CrBr3 (R-3) / revPBE (remark: it relaxed far from the starting structure) / m_spin(Cr) 2.85 Bohr magnetons [observed: ordered moment 2.74 μB (for Cr, extrapolated to 0 K, by neutron diffraction, on a powder)]
FeK2P2O7 (P-42_1m, No. 113) / r²SCAN+U and HSE06 / strongest IR peak position 1046 cm^-1 / intensity of the strongest infrared line 1776 km/mol / ΣI_IR 6577 km/mol / ωLO,max 1236 cm^-1
rhombohedral dysprosium oxyfluoride, missing dysprosium atom / r²SCAN with HSE06 band edges / ZPL energy for electron capture by the -2 charge state 4.51 eV
InPCl6 (P312, No. 149) / PET-MAD-S 1.6+D3(BJ) (machine-learned potential) / formation energy per atom -1.00 eV per atom
SnCoMn2 (Imm2, No. 44), dilute Ca solute / r2SCAN (remark: it replaces Co) / solution energy at the solubility limit 2.41 eV / misfit volume ΔV 21.4 Å³ per solute atom
MgSeO3 (magnesium selenite) (Pnma, No. 62), lithium substitutional on magnesium / r²SCAN with HSE06 band edges (remark: further charges may be stable) / acceptor ionization energy (0/-) 1.02 eV / trap depth Ec − Et (0/-) 4.60 eV
Ta5Pd (Cmmm) / MACE-MPA-0 (machine-learned potential) / Hill-averaged shear modulus GH 53.59 GPa / E_VRH 148.1 GPa / VRH Poisson's ratio 0.382 / polycrystalline longitudinal sound velocity 4.217 km/s / transverse wave speed cT in a polycrystalline solid 1.843 km/s / elastic Debye temperature θD 237.6 K
Y4PdCu2Zn (R-3m) / r2SCAN / volume per atom 21.4 A^3/atom
InMgCuTe3 (Cm, No. 8), missing magnesium atom, growth conditions giving the lowest defect formation energy / r²SCAN+rVV10 with HSE06 band edges (remark: further charges may be stable) / defect formation energy at the valence band maximum (q = -2) 2.01 eV
Mg2RhTe (Cmcm) / r2SCAN / modulus of rigidity 39.7 GPa / Young's modulus 99.8 GPa / negative ratio of transverse to axial strain 0.26 / ρ 5.42 g/cm³ / bulk modulus (K) 68.6 GPa / universal elastic anisotropy (AU) 0.17
W2Y2C3 (C2/m, No. 12) / r2SCAN / formation energy per atom -0.43 eV per atom
HgGa2Te2S2 (C2) / r²SCAN+rVV10 / Bader volume averaged over Hg sites 27.0 Å^3 / Bader volume averaged over Ga sites 15.1 Å^3 / Bader volume averaged over Te sites 37.5 Å^3 / Bader volume averaged over S sites 28.9 Å^3